DFT results

r²SCAN+U gives Mn6Lu2O9 in #63 a volume per atom of 12 Å³/atom.

r²SCAN predicts that KCu3Cd(CN)6 in R3 has a volume per atom of 20 Å³/atom.

DFT-LDA gives CuAu-type In0.5Ga0.5P (+1% (001) biaxial strain) a volume per atom of 23 Å³/atom.

r²SCAN gives ordered K0.5Li0.5Br in #123 a volume per atom of 30 Å³/atom.

r²SCAN predicts that SnGa3In7 in #107 has a volume per atom of 24 Å³/atom.

r²SCAN predicts that Hg2Au4MgPr2 in #166 has a volume per atom of 23 Å³/atom.

r²SCAN predicts that PbIn3 in #221 has a volume per atom of 28 Å³/atom.

GGA-PBEsol gives Al2AsN in #115 a volume per atom of 16 Å³/atom.

r²SCAN+rVV10 gives Bi4O5Se in P-1 a volume per atom of 18 Å³/atom.

In the lab, LiRbS (P4/nmm) shows a volume of 23.67 Å³/atom (diffraction). r²SCAN+rVV10 gives LiRbS in #129 a volume per atom of 23 Å³/atom.

r²SCAN+rVV10 gives NaK3O in #194 a volume per atom of 43 Å³/atom.

r²SCAN predicts that Sc2Pd3Sn3 in P63/mcm has a volume per atom of 20 Å³/atom.

GGA-PBE predicts that GaSbAl2N2As2 in #156 (m/n superlattice, m = 1, n = 1) has a volume per atom of 19 Å³/atom.

PET-OMAD-S (machine-learned potential) gives TaHf2C2N in #164 a volume per atom of 11 Å³/atom.

r²SCAN+D4 predicts that Au2BiBr5 in #87 has a volume per atom of 32 Å³/atom.

r²SCAN predicts that Be7LiK3F18 in #2 has a volume per atom of 12 Å³/atom.

r²SCAN gives Fe6Li4O11 in #4 a volume per atom of 12 Å³/atom.

In the lab, unstrained Au2Ba (P6/mmm) shows a volume of 27.44 Å³/atom (diffraction). optB88-vdW gives Au2Ba in #191 (+1% (10-10) biaxial strain) a volume per atom of 29 Å³/atom.

r²SCAN+rVV10 predicts that AuTlTe in #194 has a volume per atom of 29 Å³/atom.

r²SCAN+rVV10 gives Cs4Ti2Si2S11 in P1 (no spin) a volume per atom of 30 Å³/atom.

In the lab, TiNBr (Pmmn) shows a volume of 18.26 Å³/atom (diffraction). r²SCAN gives alpha-TiNBr a volume per atom of 19 Å³/atom.

r²SCAN+rVV10 predicts that Pt2PdRb2Te4 in #69 has a volume per atom of 31 Å³/atom.

In experiments on PtSc (Pm-3m), the volume is 17.48 Å³/atom (diffraction). MACE-MPA-0 (machine-learned potential) predicts that B2 PtSc in #221 has a volume per atom of 18 Å³/atom.

When CaCl2 (Pnnm) is measured, the volume is 28.09 Å³/atom (diffraction). r²SCAN gives orthorhombic CaCl2 in Pnnm a volume per atom of 28 Å³/atom.